Calculated properties

[GGA-PBEsol] SrCu3O4 [P4/mmm, No. 123]: cell length a = 5.445 Å, c lattice constant = 3.543 Å, mass per unit volume = 5.411 g cm⁻³, ⟨dNN⟩ = 1.998 Å, mean separation ⟨d⟩ between copper and its 4 closest neighbors = 1.917 Å [lab value: SrCu3O4 (P4/mmm): a = 5.42 Å (film, 30 nm, electron diffraction)]
[r²SCAN] Zr3Fe2Cu2P4 [P-3m1]: free-carrier plasma frequency = 2.03 eV, root-mean-square Fermi velocity = 2.54 ×10⁵ m/s, ρ·λ = 33.5 ×10⁻¹⁶ Ω m², smallest intraband plasma frequency = 1.96 eV, highest plasma frequency ωp in any direction = 2.15 eV, ρ0λ along the best axis = 29.0 ×10⁻¹⁶ Ω m²